Simulation summary

Ca3FeRhO6 [R-3c, #167], at T = 300 K by r2SCAN+U => a-axis lattice thermal conductivity 3.5 W/m·K, b-direction phonon thermal conductivity kph 3.5 W/m·K, κph ∥ c 6.2 W/m·K
In2Te5 [I4/m, #87], at T = 300 K by r2SCAN+rVV10 => phonon thermal conductivity (κph) 2.5 W/m·K, lattice thermal conductivity κl in the absence of isotopic disorder 2.5 W/m·K, κL at 100 nm grain size 1.6 W/m·K, thermal diffusivity of the lattice 2.1 mm²/s, CV 1.17 MJ/(m³ K), anharmonic phonon linewidth as a percentage of phonon frequency (weighted by heat capacity) 1.7; vs experiment: In2Te5 (C2/c): thermal conductivity = 0.916 W/(m K) (in the basal plane, 300 K, less the electrons' part, PPMS two-probe thermal transport)
Ca2OTe [P4/nmm], at 300 K by r2SCAN => a-axis lattice thermal conductivity 5.6 W/m·K, b-direction phonon thermal conductivity kph 5.6 W/m·K, κph ∥ c 4.2 W/m·K
Ba3LaInS6 [R-3c, #167], at T = 300 K by r2SCAN+rVV10 => phonon thermal conductivity (κph) 1.9 W/m·K, lattice thermal conductivity κl in the absence of isotopic disorder 1.9 W/m·K, κL at 100 nm grain size 1.3 W/m·K, thermal diffusivity of the lattice 1.3 mm²/s, CV 1.43 MJ/(m³ K), anharmonic phonon linewidth as a percentage of phonon frequency (weighted by heat capacity) 2.9
Mg(VO)2(PO4)2 [P21/c], at 300 K by r2SCAN+U => phonon thermal conductivity (κph) 5.9 W/m·K, lattice thermal conductivity κl in the absence of isotopic disorder 5.9 W/m·K, κL at 100 nm grain size 4.0 W/m·K, thermal diffusivity of the lattice 2.5 mm²/s, CV 2.38 MJ/(m³ K), anharmonic phonon linewidth as a percentage of phonon frequency (weighted by heat capacity) 1.6
CoSO4 [Cmcm], at 300 K by r2SCAN+U => a-axis lattice thermal conductivity 8.0 W/m·K, b-direction phonon thermal conductivity kph 5.8 W/m·K, κph ∥ c 5.5 W/m·K
Pt, at T = 600 K by r2SCAN (remark: metallic, and in good metals electrons carry most of the heat; by r2SCAN, their part is 79 W/(m K) at 300 K; the lattice part leaves out scattering by electrons, so may be too high) => phonon thermal conductivity (κph) 4.3 W/m·K, lattice thermal conductivity κl in the absence of isotopic disorder 4.3 W/m·K, κL at 100 nm grain size 3.7 W/m·K, thermal diffusivity of the lattice 1.6 mm²/s, CV 2.69 MJ/(m³ K), anharmonic phonon linewidth as a percentage of phonon frequency (weighted by heat capacity) 4.4
CsCaP3O9 [Pnma, #62], at T = 300 K by r2SCAN => a-axis lattice thermal conductivity 0.62 W/m·K
BaRu2O6 [P-31m, #162], at T = 600 K by r2SCAN => a-axis lattice thermal conductivity 3.9 W/m·K, b-direction phonon thermal conductivity kph 3.9 W/m·K, κph ∥ c 1.6 W/m·K
LaMnN2 [Pmmn, #59], at T = 300 K by r2SCAN => phonon thermal conductivity (κph) 8.2 W/m·K, lattice thermal conductivity κl in the absence of isotopic disorder 8.2 W/m·K, κL at 100 nm grain size 5.4 W/m·K, thermal diffusivity of the lattice 3.2 mm²/s, CV 2.54 MJ/(m³ K), anharmonic phonon linewidth as a percentage of phonon frequency (weighted by heat capacity) 2.3
ordered Ge0.25Si0.75 [P-4m2, #115], at T = 600 K by r2SCAN => a-axis lattice thermal conductivity 41 W/m·K, b-direction phonon thermal conductivity kph 41 W/m·K, κph ∥ c 31 W/m·K
AlCrSe3 [Pnma, #62], at T = 300 K by r2SCAN => phonon thermal conductivity (κph) 12 W/m·K, lattice thermal conductivity κl in the absence of isotopic disorder 13 W/m·K, κL at 100 nm grain size 6.0 W/m·K, thermal diffusivity of the lattice 7.8 mm²/s, CV 1.58 MJ/(m³ K), anharmonic phonon linewidth as a percentage of phonon frequency (weighted by heat capacity) 0.61
SrCa4O5 [C2/m], at 600 K by r2SCAN => a-axis lattice thermal conductivity 3.8 W/m·K, b-direction phonon thermal conductivity kph 4.6 W/m·K, κph ∥ c 3.4 W/m·K
Ba2YAlO5 [P21/c, #14], at T = 300 K by r2SCAN => a-axis lattice thermal conductivity 1.9 W/m·K, b-direction phonon thermal conductivity kph 2.1 W/m·K, κph ∥ c 1.7 W/m·K
BaMn3(P2O7)2 [P21/c, #14], at T = 300 K by r2SCAN+U => a-axis lattice thermal conductivity 2.4 W/m·K, b-direction phonon thermal conductivity kph 1.9 W/m·K, κph ∥ c 2.3 W/m·K
ordered Cd0.8Zn0.2S [R3m, #160], at T = 300 K by r2SCAN => phonon thermal conductivity (κph) 7.3 W/m·K, lattice thermal conductivity κl in the absence of isotopic disorder 7.5 W/m·K, κL at 100 nm grain size 3.7 W/m·K, thermal diffusivity of the lattice 4.6 mm²/s, CV 1.58 MJ/(m³ K), anharmonic phonon linewidth as a percentage of phonon frequency (weighted by heat capacity) 1.6
Cu3NbSe2S2 [Cmm2, #35], at T = 300 K by r2SCAN => phonon thermal conductivity (κph) 5.2 W/m·K, lattice thermal conductivity κl in the absence of isotopic disorder 5.3 W/m·K, κL at 100 nm grain size 2.9 W/m·K, thermal diffusivity of the lattice 2.9 mm²/s, CV 1.77 MJ/(m³ K), anharmonic phonon linewidth as a percentage of phonon frequency (weighted by heat capacity) 2.0
Cu2CdSiTeSe3 [Cm], at 300 K by r2SCAN => phonon thermal conductivity (κph) 3.2 W/m·K, lattice thermal conductivity κl in the absence of isotopic disorder 3.3 W/m·K, κL at 100 nm grain size 1.5 W/m·K, thermal diffusivity of the lattice 2.0 mm²/s, CV 1.64 MJ/(m³ K), anharmonic phonon linewidth as a percentage of phonon frequency (weighted by heat capacity) 3.3
Ba2Pt3O8 [R-3m, #166], at T = 600 K by r2SCAN => a-axis lattice thermal conductivity 6.8 W/m·K, b-direction phonon thermal conductivity kph 6.8 W/m·K, κph ∥ c 3.9 W/m·K
Ni3PtO2(BO3)2 [C2/m, #12], at T = 300 K by r2SCAN+U => phonon thermal conductivity (κph) 23 W/m·K, lattice thermal conductivity κl in the absence of isotopic disorder 23 W/m·K, κL at 100 nm grain size 12 W/m·K, thermal diffusivity of the lattice 8.0 mm²/s, CV 2.85 MJ/(m³ K), anharmonic phonon linewidth as a percentage of phonon frequency (weighted by heat capacity) 0.93
La6MoO12 [R-3], at 600 K by r2SCAN => a-axis lattice thermal conductivity 1.7 W/m·K, b-direction phonon thermal conductivity kph 1.7 W/m·K, κph ∥ c 2.1 W/m·K
Ti2Fe3Sb2 [R3m, #160], at T = 600 K by r2SCAN => phonon thermal conductivity (κph) 5.0 W/m·K, lattice thermal conductivity κl in the absence of isotopic disorder 5.1 W/m·K, κL at 100 nm grain size 3.9 W/m·K, thermal diffusivity of the lattice 1.9 mm²/s, CV 2.66 MJ/(m³ K), anharmonic phonon linewidth as a percentage of phonon frequency (weighted by heat capacity) 1.0
ScMo2O7F [P2/c], at 600 K by r2SCAN => a-axis lattice thermal conductivity 3.4 W/m·K, b-direction phonon thermal conductivity kph 2.4 W/m·K, κph ∥ c 3.2 W/m·K
Ca3Pd2 [R-3, #148], at T = 600 K by r2SCAN (remark: metallic, and in good metals electrons carry most of the heat; by r2SCAN, their part is 36 W/(m K) at 300 K; the lattice part leaves out scattering by electrons, so may be too high) => a-axis lattice thermal conductivity 0.69 W/m·K, b-direction phonon thermal conductivity kph 0.69 W/m·K, κph ∥ c 0.73 W/m·K
Ba4Mn3TiO12 [R-3m, #166], at T = 600 K by r2SCAN+U => a-axis lattice thermal conductivity 2.6 W/m·K, b-direction phonon thermal conductivity kph 2.6 W/m·K, κph ∥ c 3.5 W/m·K
Zn2TeS [Cm], at 300 K by r2SCAN => a-axis lattice thermal conductivity 10 W/m·K, b-direction phonon thermal conductivity kph 12 W/m·K, κph ∥ c 10 W/m·K
BaGe2O5 [Cmce], at 300 K by r2SCAN => phonon thermal conductivity (κph) 4.7 W/m·K, lattice thermal conductivity κl in the absence of isotopic disorder 4.8 W/m·K, κL at 100 nm grain size 3.2 W/m·K, thermal diffusivity of the lattice 1.9 mm²/s, CV 2.52 MJ/(m³ K), anharmonic phonon linewidth as a percentage of phonon frequency (weighted by heat capacity) 1.7
MgAgAs-type LuNiSb, at T = 300 K by r2SCAN => phonon thermal conductivity (κph) 11 W/m·K, lattice thermal conductivity κl in the absence of isotopic disorder 11 W/m·K, κL at 100 nm grain size 6.8 W/m·K, thermal diffusivity of the lattice 5.7 mm²/s, CV 1.97 MJ/(m³ K), anharmonic phonon linewidth as a percentage of phonon frequency (weighted by heat capacity) 0.78; vs experiment: thermal conductivity = 5.9 W/(m K) (polycrystal, 300 K, less the electrons' part, laser flash)
antifluorite Li6CoO4, at T = 300 K by r2SCAN+U => phonon thermal conductivity (κph) 5.8 W/m·K, lattice thermal conductivity κl in the absence of isotopic disorder 5.9 W/m·K, κL at 100 nm grain size 4.4 W/m·K, thermal diffusivity of the lattice 1.7 mm²/s, CV 3.37 MJ/(m³ K), anharmonic phonon linewidth as a percentage of phonon frequency (weighted by heat capacity) 2.7
CsSmCdTe3 [Cmcm], at 300 K by r2SCAN+rVV10 => phonon thermal conductivity (κph) 0.94 W/m·K, lattice thermal conductivity κl in the absence of isotopic disorder 0.95 W/m·K, κL at 100 nm grain size 0.77 W/m·K, thermal diffusivity of the lattice 0.87 mm²/s, CV 1.08 MJ/(m³ K), anharmonic phonon linewidth as a percentage of phonon frequency (weighted by heat capacity) 2.3
KErTe2 [R-3m], at 300 K by r2SCAN+rVV10 => a-axis lattice thermal conductivity 3.7 W/m·K, b-direction phonon thermal conductivity kph 3.7 W/m·K, κph ∥ c 2.0 W/m·K
La2ScRhO6 [P21/c, #14], at T = 600 K by r2SCAN => phonon thermal conductivity (κph) 2.6 W/m·K, lattice thermal conductivity κl in the absence of isotopic disorder 2.6 W/m·K, κL at 100 nm grain size 2.0 W/m·K, thermal diffusivity of the lattice 0.85 mm²/s, CV 3.04 MJ/(m³ K), anharmonic phonon linewidth as a percentage of phonon frequency (weighted by heat capacity) 4.9